DFT results

Task: estimate the r2SCAN result for Sr3LaAl8 (Pmma).
Answer: volume 24.8 Å³/atom

Task: estimate the TPSS result for ScInAlN3 (P3m1) (-1.5% uniaxial strain along [1-100]).
Answer: volume 10.9 Å³/atom

Q: What does TPSS give for orthorhombic HfAl5 (Cmmm) ([001] axis strained uniaxially by -1%)?
A: The volume is 16.7 Å³/atom.

Q: What does HSE06 give for tetragonal MgTaAu6 (P4/mmm)?
A: The volume is 17.6 Å³/atom.

Experiment gives C9H20Br4ClN (I-4) a volume of 11.22 Å³/atom (123 K, diffraction).
Q: What does r²SCAN+rVV10 give for tetragonal C9H20Br4ClN (I-4)?
A: The volume is 10.9 Å³/atom.

Experimentally, ZnS (16-layer polytype, P63mc) has a volume of 19.78 Å³/atom (diffraction).
Q: What does PET-OMat-S+D3(BJ) (machine-learned potential) give for trigonal ZnS (P3m1)?
A: The volume is 19.5 Å³/atom.

Q: What does r2SCAN give for orthorhombic V2SiO4 (Imma)?
A: The volume is 10.1 Å³/atom.

Task: estimate the r²SCAN+rVV10 result for monoclinic Rb2H4TeO6 (C2/c).
Answer: volume 13.8 Å³/atom

Q: What does r2SCAN give for orthorhombic Y3BO6 (Cmc2_1)?
A: The volume is 12.2 Å³/atom.

Task: estimate the rSCAN result for orthorhombic Mg3ZnO4 (Pmmm) (biaxially strained by -1% in the (100) plane).
Answer: volume 9.2 Å³/atom

Q: What does r2SCAN give for Hf44AgB90 (Cmmm)?
A: The volume is 9.9 Å³/atom.

Q: What does HSE06 give for V3Zn6Al2Ga (C2/m) (at 8 GPa)?
A: The volume is 13.2 Å³/atom.

Experiment gives CrN (Fm-3m) a volume of 8.92 Å³/atom (diffraction).
Q: What does r2SCAN give for CrN (Pmmn)?
A: The volume is 11.2 Å³/atom.

Q: What does PBEsol give for GdYO4 (Cm)?
A: The volume is 12.9 Å³/atom.

Task: estimate the r2SCAN result for rhombohedral K4ZnSb2 (R-3m).
Answer: volume 42.8 Å³/atom

Q: What does PET-OMat-S (machine-learned potential) give for monoclinic TiSi4C5 (Cm)?
A: The volume is 11.2 Å³/atom.